Calculations on NiZrTeO6 in P-31c (at 600 kelvin) with r²SCAN+U yield a frequency below which heat is carried in 100 nm grains (50%) of 79 cm-1 and a frequency below which heat is carried in 100 nm grains (90%) of 331 cm-1.
With r²SCAN, we obtain for InSbO4 in I41md a bulk over shear modulus of 2.50, a longitudinal sound speed of 6.50 km/s, a transverse sound speed of 3.32 km/s, a mean sound speed of 3.72 km/s, a Debye temperature of 480 K and a minimum lattice thermal conductivity of 1.4 W/(m K).
Calculations on Ba3Si4 in P42/mnm with r²SCAN yield a percent change of axes for 1 percent of volume (a) of 0.37 and a percent change of axes for 1 percent of volume (c) of 0.26.
With r²SCAN, we obtain for ScVB4 in P6/mmm a mean Bader charge (Sc) of 1.49 e, a mean Bader charge (V) of 1.37 e and a mean Bader charge (B) of -0.72 e.
With r²SCAN with hybrid band edges, we obtain for amorphous Si0.8Ta0.2O1.8N0.2 on GaN (remark: a learned potential made the glass) a hole barrier of 1.464 eV.
Calculations on NaSm3GeS7 in P63 with r²SCAN yield a highest phonon frequency of 438 cm-1, a highest longitudinal phonon frequency at gamma of 438 cm-1, a mean phonon frequency of 203 cm-1, a Debye temperature of the mean phonon frequency of 389 K, a widest phonon gap of 54 cm-1 and a zero point energy of 37.7 meV/atom.
Calculations on Tl4La3CeS8 in R-3m with r²SCAN+rVV10 yield an energy above hull of 7 meV/atom, a cohesive energy of 4.91 eV/atom, a density of 5.90 g/cm³ and a formation energy with spin-orbit coupling of -1.682 eV/atom.
With r²SCAN, we obtain for YPt3Ga6 in P21/m a nearest neighbours (Pt–Ga) of 2.48 Å, a nearest neighbours (Ga–Ga) of 2.56 Å and a nearest neighbours (Y–Ga) of 3.00 Å.
Calculations on Hf2ZrN2 in R3m with HSE12 yield a density of states within about 0.2 eV of the Fermi level of 0.190 states/eV per atom.
Calculations on hexagonal BaAg5(0001)/tetragonal AlGaAs2(100) [zincblende (110)] with r²SCAN+rVV10 yield a shortest distance across of 2.53 Å and an interface dipole of -0.53 eV.
Calculations on SrHfF6 in Fm-3m with AM05 yield a calculated band gap of 7.51 eV.
Calculations on NaBaLaSiO5 in Ima2 with an estimate of Ce³⁺'s light (r²SCAN+U ΔSCF and a learned potential's force constants) yield an estimated Stokes shift of Ce³⁺ of 0.56 eV and an estimated width of each of Ce³⁺'s two emission bands at 300 K of 304 meV.